Task: estimate the r²SCAN+rVV10 result for Zn3PIBr2 (space group Pm).
Answer: volume per atom 26.8 Å3/atom

Task: estimate the PET-MAD-S 1.6 (machine-learned potential) result for ordered CdS0.5Se0.5 (space group P-4m2) (under uniaxial strain of -1% in the [001] direction).
Answer: mean phonon thermal conductivity κ_ph at a temperature of 300 K 9.191 W/m-K, κ_ph(300 K) perpendicular to the c axis 9.190 W/m-K, κ_L along the c axis at room temperature 9.192 W/m-K and average κ_L at room temperature (isotopically pure) 9.504 W/m-K

In the lab, ZrC (Fm-3m) at ambient pressure shows a resistivity of 63.3 μΩ cm (298 K, conductivity).
Q: What does r2SCAN meta-GGA give for rock-salt ZrC (space group Fm-3m) (at 4 GPa)?
A: The bulk resistivity at room temperature is 16.9 μΩ·cm.

Experiment gives Ba2PbO4 (I4/mmm) a band gap of 1.7 eV (tetragonal, powder).
Task: estimate the r2SCAN meta-GGA result for Ruddlesden-Popper Ba2PbO4 (space group I4/mmm).
Answer: theoretical band gap 1.76 eV

Q: What does r2SCAN meta-GGA give for Ba2 Hg1 (space group I4/mmm)?
A: The total magnetic moment per atom is 0.00 μB per atom.

Q: What does r2SCAN meta-GGA give for Ag1 F6 Ti1 (space group C2) (remark: the magnetic order is undecided)?
A: The total magnetic moment per atom is 0.12 μB per atom.

Task: estimate the r2SCAN meta-GGA result for Li3Sc2As3 (space group R-3m).
Answer: theoretical band gap 0.00 eV

Q: What does r²SCAN+U give for Li3 Mn4 O7 (space group R3)?
A: The largest atomic magnetic moment is 4.12 μB, the magnetization is 1.53 T and the energy of the lowest non-ferromagnetic order relative to the ferromagnetic state is 12 meV per magnetic atom.

Measurements on NbN (Fm-3m) find a band gap of 0 eV (a metal, no gap).
Task: estimate the DFT (PBE) result for anti-NiAs-type niobium nitride.
Answer: theoretical band gap 0.00 eV

Q: What does RPBE give for As1 B2 Sb1 (space group R3m) (uniaxially strained by +1.5% along [0001], zero transverse strain)?
A: The m_h* (harmonic average over directions) is 0.219 mₑ, the ΔE vs. the undeformed cell is 2.903 meV per atom and the tension-positive uniaxial stress is 3.756 GPa.

Task: estimate the PBE-D3(BJ) result for SiO2 with the LAU topology at 220 K and 6 bar.
Answer: framework energy above the quartz analogue 11.5 kJ/mol per T

Task: estimate the DFT (PBEsol) result for N2 O1 Ti2 (space group Cc).
Answer: lowest ω_opt(Γ) (< 0 if imaginary) 180.6 cm^-1, orientationally averaged electronic relative permittivity ε_r,∞ 12.12 and orientationally averaged refractive index in the long-wavelength limit 3.482

Q: What does r²SCAN+U give for Cr1 O4 S1 (space group C2/c)?
A: The total magnetic moment per atom is 0.00 μB per atom.

Q: What does HSE06@PBE give for Au2O3 (space group Fdd2)?
A: The theoretical smallest direct gap is 2.678 eV.

In the lab, HfS2 (P-3m1) shows a band gap of 2.06 eV (an indirect gap, at 20 K, by optical transmittance and thermoreflectance, on a single crystal).
Q: What does revPBE give for hafnium disulfide (space group P42/nmc)?
A: The theoretical band gap is 0.67 eV.

In experiments on VOBr (Pmmn), the density is 4.53 g/cm³ (X-ray density).
Q: What does r²SCAN+U+rVV10 give for vanadium(III) oxybromide (space group Pmmn)?
A: The mass per unit volume is 4.51 g/cm3 and the decomposition energy (negative if stable) is -6 meV per atom.

Task: estimate the rVV10 result for a sheet of Sn2Pt2S3Se5 (space group Pm) (2 layers).
Answer: cleavage energy E_cl 0.41 J/m2

Task: estimate the r²SCAN+rVV10 result for K2 Ta1 Te4 Tl1 (space group I-42m).
Answer: formation energy per atom -0.74 eV per atom

When CuI (γ, F-43m) is measured, the hole mass is 1.4 m_e.
Task: estimate the DFT (PBE) result for wurtzite copper iodide (space group P63mc).
Answer: m_h* (harmonic average over directions) 0.502 mₑ

Task: estimate the DFT-LDA result for RbSrPd4 (space group F-43m).
Answer: bulk modulus 99 GPa

Q: What does r2SCAN meta-GGA give for Cu3 Ho4 Os1 (space group Pm)?
A: The mass per unit volume is 10.34 g/cm3, the decomposition energy (negative if stable) is 5 meV per atom and the electronic DOS g(E_F) is 0.62 per eV per atom.

Task: estimate the r²SCAN+D3 result for Mg(OH)2·H2O (space group Cc).
Answer: volume per atom 7.1 Å3/atom

Task: estimate the r2SCAN meta-GGA result for Cu1 Gd1 Si1 (space group P63/mmc).
Answer: modulus of elasticity in shear 45.3 GPa

Task: estimate the MACE-MPA-0 (machine-learned potential) result for Al1 C1 N1 Nb1 (space group P3m1).
Answer: formation energy per atom -0.48 eV per atom